Computed values

Calculations on TlGdS2 (R-3m, rhombohedral) with r2SCAN+rVV10 (remark: without LO-TO splitting) yield a top zone-centre optical mode of 269 cm^-1.

With r2SCAN meta-GGA, we obtain for Ga2InB2P5 (Cm, monoclinic) (remark: without LO-TO splitting) a top zone-centre optical mode of 667 cm^-1.

With DFT (PBEsol), we obtain for BeZn2SSe2 (Imm2, orthorhombic) (remark: without LO-TO splitting) a top zone-centre optical mode of 525 cm^-1.

Calculations on GeVO4 (I4_1md, tetragonal) with r2SCAN+U (remark: without LO-TO splitting) yield a top zone-centre optical mode of 835 cm^-1.

With DFT (PBEsol), we obtain for Au3Ag3Sn2 (P-6m2, hexagonal) (remark: without LO-TO splitting) a top zone-centre optical mode of 156 cm^-1.

Calculations on LiSeAsTe (Cm, monoclinic) with optPBE-vdW (remark: without LO-TO splitting) yield a top zone-centre optical mode of 285 cm^-1.

Calculations on HfSn2 (Cmcm, orthorhombic) with r2SCAN meta-GGA (remark: without LO-TO splitting) yield a top zone-centre optical mode of 178 cm^-1.

Calculations on MgCu2GeO4 (I-4, tetragonal) with DFT (PBEsol) (remark: without LO-TO splitting) yield a top zone-centre optical mode of 671 cm^-1.

Calculations on GaBPAs (R3m, rhombohedral) (+2.4% (0001) biaxial strain) with DFT (PBEsol) (remark: without LO-TO splitting) yield a top zone-centre optical mode of 709 cm^-1.

With PET-MAD-S 1.6 (machine-learned potential), we obtain for Ir5Pt (Cmmm, orthorhombic) (-1% (001) biaxial strain) (remark: without LO-TO splitting) a top zone-centre optical mode of 196 cm^-1.

Calculations on ordered Ti0.5Hf0.5S2 (P-6m2, hexagonal) with HSE06+D3(BJ) (remark: without LO-TO splitting) yield a top zone-centre optical mode of 401 cm^-1.

Calculations on c-BN (uniaxial strain ε = -1% along [111]) with r2SCAN meta-GGA (remark: without LO-TO splitting) yield a top zone-centre optical mode of 1072 cm^-1. When unstrained BN (zinc blende (cubic), F-43m) is measured, the highest zone-centre phonon is 1056 cm⁻¹ (Raman scattering).

Calculations on MgMnIrPt (F-43m, cubic) with HSE06 hybrid DFT (remark: not the ground state; without LO-TO splitting) yield a top zone-centre optical mode of 316 cm^-1.

Calculations on Sc3Ga5O12 (Ia-3d, cubic) with r2SCAN meta-GGA (remark: without LO-TO splitting) yield a top zone-centre optical mode of 795 cm^-1.

Calculations on LiGaGeSeS3 (P1, triclinic) with DFT (PBEsol) (remark: without LO-TO splitting) yield a top zone-centre optical mode of 380 cm^-1.

With PET-OMat-S (machine-learned potential), we obtain for Ti2PdCoZn2In2 (P-4m2, tetragonal) (remark: without LO-TO splitting) a top zone-centre optical mode of 258 cm^-1.

Calculations on Hf2NiSi2 (C2/m, monoclinic) with DFT (PBEsol) (remark: without LO-TO splitting) yield a top zone-centre optical mode of 433 cm^-1.

With r2SCAN meta-GGA, we obtain for MgCaO2 (R3m) (at 4 GPa) (remark: without LO-TO splitting) a top zone-centre optical mode of 585 cm^-1.

Calculations on β-Be3N2 with r2SCANh (remark: without LO-TO splitting) yield a top zone-centre optical mode of 1135 cm^-1.

Calculations on Li5AgCu (Imm2, orthorhombic) with r2SCAN meta-GGA (remark: without LO-TO splitting) yield a top zone-centre optical mode of 403 cm^-1.

Calculations on NiSi2P3 (Imm2) (+3% uniaxial strain along [100]) with HSE06 hybrid DFT (remark: without LO-TO splitting) yield a top zone-centre optical mode of 526 cm^-1.

With r2SCAN meta-GGA, we obtain for InAl3As4 (Pmm2) (remark: without LO-TO splitting) a top zone-centre optical mode of 378 cm^-1.

Calculations on AlBP2 (P-4m2) with r2SCAN meta-GGA (remark: without LO-TO splitting) yield a top zone-centre optical mode of 702 cm^-1.

With HSEsol, we obtain for Na2CdSnS4 (I-4, tetragonal) (remark: without LO-TO splitting) a top zone-centre optical mode of 363 cm^-1.

With r2SCAN+U+rVV10, we obtain for NiHfCl6 (P-31c, trigonal) (remark: without LO-TO splitting) a top zone-centre optical mode of 337 cm^-1.

Calculations on Sc2PdNi3Al2 (P3m1, trigonal) with PET-OMat-S (machine-learned potential) (remark: without LO-TO splitting) yield a top zone-centre optical mode of 333 cm^-1.

Calculations on Hf2CuB2 (Cmmm) with DFT (PBEsol) (remark: without LO-TO splitting) yield a top zone-centre optical mode of 797 cm^-1.

With r2SCAN meta-GGA, we obtain for Cu5ScS4 (Immm, orthorhombic) (remark: has imaginary modes; without LO-TO splitting) a top zone-centre optical mode of 337 cm^-1.

Calculations on In3Al4As7 (R3m) with PET-OMAD-S (machine-learned potential) (remark: without LO-TO splitting) yield a top zone-centre optical mode of 362 cm^-1.

Calculations on CaTi4(AsO4)6 (R-3) with r2SCAN meta-GGA (remark: without LO-TO splitting) yield a top zone-centre optical mode of 998 cm^-1.

Calculations on weberite-type La3NbO7 (Pnma, orthorhombic) ((100)-plane biaxial strain: +2.4%, cell clamped out of plane) with r2SCAN meta-GGA (remark: without LO-TO splitting) yield a top zone-centre optical mode of 820 cm^-1.

With PBEsol+D3(BJ), we obtain for zincblende HgSe (remark: without LO-TO splitting) a top zone-centre optical mode of 137 cm^-1. Experiment gives HgSe (F-43m) a highest zone-centre phonon of 133 cm⁻¹ (90 K, Raman scattering).